With r2SCAN meta-GGA, we obtain for Pb3Y4O12 (P-1) a magnetic moment per atom of 0.00 μB per atom.

With GGA-PBEsol, we obtain for InAl5SbAs5 (P3m1) (at 1 GPa) a volume of 24.4 Å^3/atom.

Calculations on Ba2Cu3Ge5 (Ibam, No. 72) with r2SCAN meta-GGA yield a hyperbolic bandwidth of 0.00 eV and a mean imaginary dielectric constant ε₂ due to interband transitions at wavelengths of 800 to 2500 nm of 34.

Calculations on Ag3InF6 (R-3c) with HSE06 hybrid DFT yield a computed direct band gap of 2.85 eV and a computed fundamental gap including spin–orbit effects of 2.76 eV.

With r2SCAN meta-GGA, we obtain for Y11Ta5O28 (Pm) a computed band gap of 1.27 eV.

With r2SCAN meta-GGA, we obtain for Hf5Sn4 (P63/mcm) a mean phonon frequency ⟨ω⟩ for Hf atoms of 110 cm⁻¹ and a mean phonon frequency ⟨ω⟩ for Sn atoms of 142 cm⁻¹.

Calculations on KCuMnCl5 (C2/c, No. 15) with r2SCAN+U+rVV10 yield a Bader partial charge averaged over K sites of 0.87 e, a Bader partial charge averaged over Cu sites of 0.97 e, a Bader partial charge averaged over Mn sites of 1.49 e and a Bader partial charge averaged over Cl sites of -0.67 e.

Measurements on Cu2ZnGeS2Se2 (alloy, I-4) find a band gap of 1.69 eV (film, external quantum efficiency edge). With HSE06 hybrid DFT, we obtain for a randomly mixed alloy of Cu2ZnGeS2Se2 (I-42m, No. 121) a computed band gap of 1.20 eV.

With r2SCAN meta-GGA, we obtain for SrBi6O4(PO4)4 (P-1, No. 2) an E(VB) − E(VB−1) of 0.01 eV.

Calculations on KLiPt4Al8 (R-3m, No. 166) with r2SCAN meta-GGA yield a volume of 18.4 Å^3/atom.

With r2SCAN meta-GGA, we obtain for HfSiSe (P4/nmm, No. 129) a ħω_p of 3.5 eV, an rms Fermi velocity of 0.76 ×10⁶ m/s, an Allen–Dynes logarithmically averaged phonon energy of 14 meV, a root-mean-square phonon energy ħω_2 weighted by electron–phonon coupling of 28 meV, a λ⟨ω²⟩ of 140 meV² and a phonon energy at which the cumulative electron-phonon coupling λ(ω) reaches half its total of 20 meV.

With r2SCAN+rVV10, we obtain for Pm-3m RuAl(111) on P-3m1 ZrS2(0001) a shortest interatomic distance across the interface of 2.16 Å and an interface dipole (ID) of -0.69 eV.

Calculations on FeCrO4F (C2/c, No. 15) with r2SCAN+U yield an effective mass of holes at 7° to the bc-plane normal of 2.1 m_0, a hole effective mass along b of 5.2 m_0 and an effective hole mass along a direction tilted 7° from the c axis of 19 m_0.

Calculations on Cs2RbMoBr6 (Fm-3m, No. 225) with HSE06 hybrid DFT yield a computed band gap of 3.51 eV.

Calculations on the (110) facet of VCrMnGe (F-43m, No. 216) (4.1 Å film) with r2SCAN meta-GGA (remark: doubtful) yield a magnetic moment per atom of 0.97 μB per atom.

With r2SCAN meta-GGA, we obtain for Zr2GaC (R-3m) a superconducting energy gap of 0.019 meV, a London magnetic penetration depth of 54 nm, a superconducting coherence length of 5100 nm, an electronic specific heat coefficient γ including electron-phonon enhancement of 3.9 mJ/(K² mol of formula units), a D(E_F) including both spins of 0.30 per eV per atom and a ħω_p of 4.2 eV.